Task: estimate the r2SCAN+D4 result for S2Br2 (#41).
Answer: density ρ 3.14 g/cm³ and energy above the lowest-energy combination of other phases -21 meV per atom

Task: estimate the PET-OMat-S+D3(BJ) (machine-learned potential) result for a two-dimensional (2D) nanosheet of MoSSe (#44) (2 ML).
Answer: cleavage energy 0.55 J/m^2

Q: What does DFT-LDA give for a two-dimensional (2D) nanosheet of MoSeTe (#160) (layer number N = 1)?
A: The cleavage energy is 0.26 J/m^2.

Task: estimate the DFT-LDA result for Al3Cs4F13 (#123).
Answer: density ρ 4.77 g/cm³

Q: What does rev-vdW-DF2 give for Zr2Te3I (#156)?
A: The density ρ is 6.33 g/cm³, the energy above the lowest-energy combination of other phases is 34 meV per atom and the density of states at the Fermi level is 0.51 per eV per atom.

Q: What does DFT (PBE) give for CrVP (#62)?
A: The cell volume per atom is 12.1 A^3/atom.

Task: estimate the HSE06+D3 result for Bi4GeTe6S (#164).
Answer: calculated direct band gap 0.61 eV, density ρ 7.89 g/cm³ and energy above the lowest-energy combination of other phases 16 meV per atom

Q: What does DFT (PBEsol) give for B2 OsZr?
A: The ν_VRH is 0.294, the longitudinal wave speed cL in a polycrystal is 5.231 km s⁻¹, the speed of sound (shear waves, polycrystal) is 2.825 km s⁻¹ and the Debye temperature (elastic) is 364.1 K.

Task: estimate the r2SCAN+rVV10 result for ScCuRb2F6 (#225).
Answer: density ρ 4.34 g/cm³ and E_coh per atom 4.73 eV atom⁻¹

Task: estimate the r2SCAN+rVV10 result for PbRb (#142) (spin-restricted).
Answer: heat of formation -0.35 eV atom⁻¹

Task: estimate the PBEsol+DMFT at 600 K, paramagnetic result for Tc2SrO6 (#162) (double counting: following, kelvin: 600).
Answer: charge gap of the paramagnetic DMFT solution 0.0 eV, DMFT mass enhancement 2.9, DMFT Sommerfeld coefficient Cel/T per formula unit 55.4 mJ/(mol K²), maximum persistent local moment μ_loc (one Cartesian component, paramagnetic DMFT) 1.4 μ_B and max. local √⟨m_z²⟩ (DMFT) 2.12 μ_B

Task: estimate the DFT (PBE) result for Mo2Ti (#164).
Answer: calculated E_gap 0.00 eV

Task: estimate the r2SCAN meta-GGA result for Fe2ZnO4 (#160).
Answer: cell volume per atom 10.6 A^3/atom
In experiments on Fe2ZnO4 (Fd-3m), the volume is 10.74 Å³/atom (diffraction).

Q: What does G0W0@r2SCAN (with r2SCAN's spin-orbit coupling added) give for Cd2SrSb2 (#164)?
A: The calculated lowest direct G₀W₀ quasiparticle gap including SOC is 0.48 eV and the lowest direct bandgap relative to the fundamental bandgap (one-shot GW with spin-orbit interaction) is 0.06 eV.

Task: estimate the r2SCAN+D4 result for ZrOS (#156).
Answer: heat of formation -2.62 eV atom⁻¹

Q: What does DFT (PBE) give for Rh3Hf2Si2 (#55)?
A: The heat of formation is -1.02 eV atom⁻¹.

Q: What does GW (G0W0@PBE) give for LiBGeO4 (#82) (at 1.5 gigapascals)?
A: The calculated E_gap is 7.59 eV.

Q: What does r2SCAN meta-GGA give for Pt2LiSe3 (#166)?
A: The net magnetization is 0.00 μB/atom.

Q: What does G0W0 with spin-orbit coupling give for K2Se3 (#36)?
A: The calculated E_gap is 2.07 eV.

Q: What does G0W0@r2SCAN give for LuLiRb2Sb2 (#115) (start: r²SCAN)?
A: The minimum direct gap from r²SCAN-based G₀W₀ is 2.81 eV and the G₀W₀/r²SCAN gap difference Eg(direct) − Eg(fundamental) is 0.23 eV.

Task: estimate the PET-OMAD-S (machine-learned potential) result for ZnNaSb (#129) (biaxially strained by +2% in the (001) plane).
Answer: energy difference ΔE with respect to the unstrained lattice 4.017 meV per atom and direction-averaged in-plane stress σip (positive for tension) 1.300 GPa

Q: What does HSE06 defect energies in mass action give for 10^20.5 cm⁻³ Al-doped 4H-SiC from growth at 2200 °C and anion share 1?
A: The log₁₀ of the free-hole density nh in cm⁻³ is 19.75 and the dopant chemical potential relative to saturation is 0.206 eV.

Task: estimate the r2SCAN meta-GGA result for RuLaSi2 (#11).
Answer: density ρ 6.43 g/cm³, energy above the lowest-energy combination of other phases -25 meV per atom and density of states at the Fermi level 0.42 per eV per atom

Task: estimate the DFT (PBE) result for WV3B4 (#25).
Answer: density ρ 8.35 g/cm³, energy above the lowest-energy combination of other phases -3 meV per atom, E_coh per atom 6.96 eV atom⁻¹ and density of states at the Fermi level 0.40 per eV per atom

Task: estimate the r2SCAN meta-GGA result for Na2CuP (Cmcm).
Answer: density ρ 3.01 g/cm³, energy above the lowest-energy combination of other phases -41 meV per atom and E_coh per atom 2.83 eV atom⁻¹

Task: estimate the r2SCAN meta-GGA result for FeCrVSb3 (#161).
Answer: heat of formation -0.06 eV atom⁻¹

Q: What does r2SCAN meta-GGA give for Mn3Ti5N (#123)?
A: The density ρ is 5.86 g/cm³, the E_coh per atom is 4.76 eV atom⁻¹ and the density of states at the Fermi level is 0.722 per eV per atom.

Task: estimate the anisotropic Eliashberg theory in PBEsol result for NiLaSi (#109).
Answer: anisotropic Eliashberg Tc 3.5 K
Experiment gives it a superconducting temperature of 1.25 K (by magnetic susceptibility, on a polycrystal).

Q: What does r2SCAN+D4 give for TaCCl (#59)?
A: The heat of formation is -0.80 eV atom⁻¹.

Q: What does DFT (PBEsol) give for scheelite-type VLuO4 (#88)?
A: The lowest Γ-point phonon frequency excluding acoustic modes (imaginary reported as negative) is 112.4 cm-1, the mean electronic dielectric constant ε∞ is 5.358, the direction-averaged n(0) is 2.315 and the refractive index difference ne − no is -0.123.

Q: What does DFT (PBE) give for w-BN (#186) (+1.6% biaxial (11-20) strain at constant perpendicular cell length)?
A: The calculated smallest valence-to-conduction band gap at the same k-point is 8.079 eV.
Experimentally, BN (hexagonal (layered), P63/mmc) has a smallest direct gap of 6.42 eV (film, 300 K, photocurrent excitation spectroscopy).

Task: estimate the PET-OMat-S (machine-learned potential) result for antifluorite Li2O (+2.25% shear, axes [001] and [110]).
Answer: lowest Γ-point phonon frequency excluding acoustic modes (imaginary reported as negative) 418.6 cm-1, lattice thermal conductivity at 300 K, averaged over x, y and z 19.59 W/m-K and lattice thermal conductivity (κxx + κyy + κzz)/3 at 300 K with one isotope per element 20.22 W/m-K